Simulation summary

Within r²SCAN, the random-alloy phase of Zr0.75Sc0.25B12 (#225) is found to have an enthalpy of formation of -0.23 eV/atom.

EuFe2As2 (#139) was studied in r²SCAN, where its elastic tensor component C11 equals 128 GPa, its elastic tensor component C12 equals 36.8 GPa, its elastic tensor component C13 equals 41.0 GPa, its elastic tensor component C33 equals 77.9 GPa, its elastic tensor component C44 equals 28.1 GPa and its elastic tensor component C66 equals 48.5 GPa.

Within r2SCAN+rVV10, Bi2InS4I (#12) is found to have a hole eff. mass (b direction) of 0.49 m₀, a m_h at 8° to [100] of 3.0 m₀ and an effective hole mass along a direction tilted 8° from the normal to the a–b plane of 6.7 m₀.

Within r2SCAN+rVV10 on a learned potential's paths, Mg vacancy hopping in SrMg2Bi2 (#164) (ion charge: 2, path: the easiest) is found to have an activation barrier for hopping of 0.60 eV.

alpha-Sr2Cu(BO3)2 was studied in r2SCAN shifted to the HSE06 gap, where its RI (long-wavelength limit) equals 1.73, its high-frequency relative permittivity equals 2.99, its RI at 589 nm equals 1.75, its long-wavelength refractive-index anisotropy equals 0.073, its optical birefringence at 589 nm equals 0.083 and its Abbe number (ν_d) equals 43.

Within r²SCAN, TaMoRhPt (Pmmm) is found to have a plasma energy ħω_p of 6.21 eV, a √⟨v_F²⟩ of 7.22 ×10⁵ m/s, a ρ_0 × λ of 9.48 ×10⁻¹⁶ Ω m², a minimum plasma frequency of 5.97 eV, a maximum plasma frequency of 6.46 eV and a resistivity–mean free path product along the best axis of 8.82 ×10⁻¹⁶ Ω m².

MgZr4Co5 (#123) was studied in r²SCAN, where its bare intraband plasma frequency ħω_p equals 3.27 eV, its lowest principal unscreened plasma frequency equals 2.01 eV, its first (lowest) plasmon energy equals 15.50 eV, its solar absorptance α_s (opaque) equals 48 %, its T_vis of a 10 nm film equals 23 % and its spectral extent of optical hyperbolicity equals 0.00 eV.

Within r²SCAN, Zr3GeO8 (I-42m) (remark: signs depend on the cell's orientation) is found to have a Pockels coefficient r41 of -2.63 pm/V and a Pockels coefficient r63 of -1.54 pm/V.

Within r2SCAN + SOC, n-type conduction in Ba2TiO4 (#14) is found to have a maximum S²σ/τ at 300 K of 7.5 ×10¹⁰ W/(m K² s), a maximum S²σ/τ at 600 K of 16 ×10¹⁰ W/(m K² s) and a maximum S²σ/τ at 900 K of 23 ×10¹⁰ W/(m K² s).

Within r²SCAN, Sc3Hf2Cu3 (Immm) is found to have a Sc 3d PDOS at E_F (states/eV/Sc atom) of 0.98, a Hf 5d PDOS at E_F (states/eV/Hf atom) of 1.10 and a Cu 3d PDOS at E_F (states/eV/Cu atom) of 0.17.

Within DFT-LDA, CuGeSiP3 (#8) is found to have an average DOS within approximately ±0.2 eV of the Fermi level of 0.081 states/eV per atom.

cubic Y2O3 (#206) was studied in HSE, where its calculated bandgap equals 5.68 eV. Experiment gives it a band gap of 5.6 eV (approximate).

Within r2SCAN+rVV10, Y6PdBr10 (#2) is found to have an incompressibility of 23 GPa.

Within r2SCAN + SOC, Li5GaS4 (#11) is found to have a r²SCAN bandgap including SOC of 3.37 eV.

Ag2Ni(BO3)2 (#12) was studied in r2SCAN+U, where its occupation n_2p per O atom equals 4.9 and its VBM-referenced center of mass of the occupied O 2p partial DOS equals -3.52 eV.

Within r2SCAN+rVV10, P42/mnm TiO2(110) on Pm-3m BaSnO3(110), fit 2 is found to have a work of separation (WoS) of 1.05 J m-2, a shortest distance across the interface of 1.80 angstrom and an interfacial dipole shift of 1.40 eV.

Within r²SCAN, CaFeOSe (#36) is found to have a magnetic moment per atom of 0.00 μ_B/atom.

Rb3RhF7 (#8) was studied in r²SCAN, where its E_above_hull equals 39 meV per atom, its cohesive energy (E_coh) equals 3.76 eV/atom and its ρ equals 3.89 g/cc.

Pb7SBr12 (#148) was studied in r2SCAN+rVV10, where its enthalpy of formation equals -0.96 eV/atom.

Within r²SCAN, IrAsTe (Pmn21) is found to have a calculated lowest direct bandgap of 1.458 eV.

Within PET-MAD-S 1.6 (machine-learned potential), TaMo3Ru10Co2 (#139) (under 10 GPa pressure) is found to have a volume of 13.2 A^3/atom.

Within r2SCAN with HSE06 band edges, Cl(O) in majindeite (Mg2Mo3O8) (lattice site 2a (0 0 0.08), growth environment most favourable for its incorporation) (remark: further charges may be stable) is found to have a formation energy at the VBM for charge state +1 of -0.59 eV.

Within DFT-LDA, MgNi2Sb (Fm-3m) is found to have a volume of 13.8 A^3/atom. Experiment gives MgNi2Sb (Fm-3m) a volume of 13.84 Å³/atom (diffraction).

Se(i) in ZnGa2Se4 (#111) was studied in HSE, where its transition level ε(+2/0) measured from the VBM equals 0.61 eV and its transition level ε(+2/0) measured down from the CBM equals 1.56 eV.